Crystal & Symmetry & Case & Method & Remark & Result & experiment \\
\hline
Cu5 Ni1 Ru2 & P3m1 & - & r2SCAN+rVV10 & doubtful: it includes the strain energy of another functional's geometry & E_form 0.2 eV atom⁻¹ & - \\
C4 Ge1 Mo1 W2 & P3m1 & on the lattice of W2MoSiC4 & hybrid DFT (HSE06) & - & softest optical mode frequency at q = 0 (negative if unstable) 36.34 cm⁻¹ & - \\
orthorhombic SrTcO₃ & - & - & DFT (PBEsol) & - & cell volume per atom 12 Å³ per atom & - \\
Al4 As5 In2 P1 & P3m1 & - & DFT (PBEsol) & doubtful & relative permittivity εr (electronic contribution, averaged over directions) 10.53; direction-averaged n(0) 3.245 & - \\
Cu1 O1 Pd1 Sb1 & P4/nmm & on the lattice of PdCuAsO & hybrid DFT (HSE06) & - & N(E) within ~0.2 eV of EF 0.299 states/eV per atom & - \\
Mo1 Pt2 Rh4 & P1 & - & DFT (r2SCAN) & - & E_form -0.2 eV atom⁻¹ & - \\
Ag4BrCl2F & Pmn21 & - & r2SCAN+rVV10 & - & mean atoms-in-molecules (AIM) charge on Ag 0.59 e; mean atoms-in-molecules (AIM) charge on Br -0.48 e; mean atoms-in-molecules (AIM) charge on Cl -0.56 e; mean atoms-in-molecules (AIM) charge on F -0.77 e & - \\
Cr3Se3S & Cm & - & hybrid DFT (HSE06) & - & computed electronic band gap 0.0 eV & - \\
CsNiPdF5 & Imma & - & r2SCAN+U & - & maximum local spin magnetic moment μ_spin within a sphere 1.74 μB; average spin splitting in the highest 1 eV of occupied states 0.015 eV; mean spin splitting ⟨ΔEs⟩ of the empty bands (lowest 1 eV) 0.030 eV; min E(other magnetic orders) − min E(altermagnetic orders) 1.0 meV per magnetic atom & - \\
TlTaS3 & Pnma & - & DFT (r2SCAN) & - & lattice parameter a 9.340 angstrom; length of lattice vector b 3.519 angstrom; length of lattice vector c 14.456 angstrom & a = 9.228, b = 3.503, c = 14.209 Å (diffraction, on the paper's own axes) \\
amorphous Si₄₀N₄₀O₂₀ & - & C interstitial & hybrid DFT (HSE06) & this method missed its lab check in oxides; a learned potential made the glass; only 2 of 6 sites gave a value & trap level σ over sites (vertical transition 0 → +1, energies from Ev) 0.26 eV & - \\
TaNbW2 & Pmmm & -1.5% biaxial strain in the (001) plane & DFT (PBEsol) & - & computed electronic band gap 0.0 eV & - \\
C4H14GaN & Pnma & - & r2SCAN+rVV10 shifted to the HSE06 gap & - & direct optical absorption onset E_onset at 1 μm⁻¹ 6.76 eV; computed offset of the absorption onset above the band gap 0.12 eV; direct optical absorption onset E_onset at 10 μm⁻¹ 6.95 eV; direct contribution to the absorption coefficient at 589 nm 0.00 per μm; ideal solar cell efficiency for a 0.5 μm thick absorber with direct absorption only 0.0 % & - \\
SmRh2 & Fd-3m & - & revPBE+D3 & - & lattice parameter a 7.495 angstrom & a = 7.537 Å (powder X-ray diffraction at room temperature) \\
Ca2 Mn3 O8 & C2/m & double counting: following, bands: pbesol, kelvin: 600 & PBEsol+DMFT at 600 K & - & magnetic-ion character at the poorer band edge in DMFT, set to 0 if gapless or if a wide band determines the gap 58 %; DMFT average long-lived local moment per Mn atom 2.96 μB & - \\
CuPN2 & I-42d & +1.6% biaxial strain in the (100) plane & hybrid DFT (HSE06) & doubtful & hole eff. mass (directional harmonic avg.) 1.552 m_e & - \\